Compound  Space group  System  Theory  Remark  Result  observed
pyrochlore thulium titanate  -  O interstitial, under the most favorable growth conditions for the defect  r²SCAN with HSE06 band edges  further charges may be stable  formation energy with Fermi level at valence band top (charge 0) 3.04 eV; formation energy with Fermi level at valence band top (charge -2) 5.14 eV  -
monoclinic CsF6MoNa2  P21/c, No. 14  -  r²SCAN+U  -  formation energy -2.93 eV per atom  -
tetragonal Co3Cu3Fe2  P-4m2, No. 115  Ni-on-Co substitution (next to 4 Co, 4 Cu and 4 Fe), 8.33% Ni doping  WC  -  density of states within about 0.4 eV of the Fermi level 0.773 states/eV per atom; spin polarisation near the Fermi level -55.99 %; net spin moment of the cell 40.06 μB; largest spin moment on one atom 2.678 μB  -
trigonal AgCl6CrRb2  P-3m1, No. 164  -  r²SCAN+U+rVV10  -  energy above hull 16 meV/atom; density 3.39 g/cm³  -
CoSi2(001)//Si0.5Ge0.5(001) interface, P on Ge/Si site  -  1.62×10¹⁴/cm²  HSE06  the contact is strongly strained; an idealized interface; the same calculation in r2SCAN failed its lab check  segregation energy (from the interior of Si0.5Ge0.5) -1.23 eV; segregation energy (from the interior of CoSi2) -0.47 eV; partition energy (inside CoSi2 less inside Si0.5Ge0.5) -0.76 eV  -
orthorhombic GaMnO5Sr2  Ima2, No. 46  neutral Mn vacancy, simulation box of 36 atoms  PBEsol+DMFT  -  largest lasting moment of a d shell in the paramagnet 2.953 μB; largest instantaneous moment of a d shell 3.148 μB  -
rhombohedral Cu3IrSc4  R-3m, No. 166  -  r2SCAN  -  electrons per atom (filled shells, Sc 3d) 1.9; band centre from the Fermi level (filled shells, Sc 3d) -2.20 eV; electrons per atom (filled shells, Ir 5d) 8.1; band centre from the Fermi level (filled shells, Ir 5d) -3.01 eV; electrons per atom (filled shells, Cu 3d) 9.7; band centre from the Fermi level (filled shells, Cu 3d) -3.35 eV  -
Mo0.25W0.75Se2/PtSe2 bilayer  -  -  r²SCAN+rVV10 with HSE06 band edges  -  electron barrier from the lower sheet into the upper 0.472 eV  -
(001) tetragonal BaN2Zr surface  P4/nmm, No. 129  -  the study of adsorption in HSE06 (starting from r²SCAN's structures)  at this coverage  adsorption energy of H by HSE06 -0.11 eV  -
LaCu4  I4/mmm  -  r2SCAN  -  volume 17.0 Å³ per atom  LaCu4 (I-4m2): volume 16.92 Å³/atom (diffraction)
TaSi2/InGaAs2(110) interface  -  -  r²SCAN with HSE06 band edges  this method failed a lab check: a barrier's change between two contacts on one III–V crystal; this method failed a lab check: a barrier's change between two nitrides or other such compounds on Si or Ge  electron barrier -0.139 eV; hole barrier 0.658 eV  -
Zr6FeGa2  P-62m  (0001) surface, ending in half a plane of Zr3Fe over Zr3Ga2  r2SCAN  -  tensile surface stress averaged over directions 1.5 N/m  -
cubic double perovskite strontium aluminum niobate  -  -  HSE06  -  lattice constant a 7.772 Å; density 5.533 g/cm³; mean distance to the nearest neighbour 2.087 Å; mean distance from Sr to its 12 nearest neighbours 2.748 Å  a = 7.786 Å (experimental cell edge)
perovskite potassium zinc fluoride  Pm-3m, No. 221  -  r2SCAN  -  magnetic moment 0.00 μB per atom  -
tetragonal Mn2PtTi3  P4/mmm, No. 123  -  r2SCAN  -  mean Bader basin volume (Ti) 9.7 Å³; mean Bader basin volume (Mn) 16.3 Å³; mean Bader basin volume (Pt) 21.3 Å³  -
ReO3-type iron(III) fluoride  Pm-3m, No. 221  -  r²SCAN+U  -  volume 14.3 Å³ per atom  FeF3 (R-3c): volume 12.98 Å³/atom (diffraction)
hexagonal BiMg15  P-6m2, No. 187  -  r2SCAN  -  mean Bader basin volume (Mg) 17.4 Å³; mean Bader basin volume (Bi) 52.2 Å³  -
La2O3(110) [Ia-3] covered by BaTiO3(010) [Amm2]  -  -  r²SCAN+rVV10  -  work of separation 1.92 J/m²; shortest distance across 1.89 Å; interface dipole 1.68 eV  -
monoclinic Bi4CaLaY2  P2/m, No. 10  -  r²SCAN+rVV10  -  states at the Fermi level per eV per atom of its element (Ca 3d) 0.24; states at the Fermi level per eV per atom of its element (La 5d) 0.25; states at the Fermi level per eV per atom of its element (La 4f) 0.073; states at the Fermi level per eV per atom of its element (Y 4d) 0.18; states at the Fermi level per eV per atom of its element (Bi 6s) 0.003; states at the Fermi level per eV per atom of its element (Bi 6p) 0.52  -
monoclinic CdO6Sr2W  P21/c, No. 14  hole transport  r²SCAN + SOC  -  highest power factor over relaxation time (300 K) 23 ×10¹⁰ W/(m K² s); highest power factor over relaxation time (600 K) 28 ×10¹⁰ W/(m K² s); highest power factor over relaxation time (900 K) 27 ×10¹⁰ W/(m K² s)  -
hexagonal Ag6Al4Ba  P-6m2, No. 187  -  r2SCAN  -  elastic constant (C11) 114 GPa; elastic constant (C12) 69.2 GPa; elastic constant (C13) 48.7 GPa; elastic constant (C33) 120 GPa; elastic constant (C44) 28.8 GPa  -
TiN(001) on TiO2(101) (rutile structure)  -  -  r²SCAN+rVV10  this method failed a lab check: a work of adhesion's change between two substrates  work of separation 1.14 J/m²; work of adhesion (at most twice the metal's surface energy) 1.14 J/m²; contact angle 111 degrees  -
tetragonal Cd2GeSe4  I-4, No. 82  -  LDA  -  volume 25.1 Å³ per atom  -
orthorhombic La4Rh3Si  Pmm2, No. 25  -  r2SCAN  -  density 7.59 g/cm³; energy above competing phases 58 meV/atom; cohesive energy 5.36 eV/atom; states at Fermi level 0.59 per eV per atom  -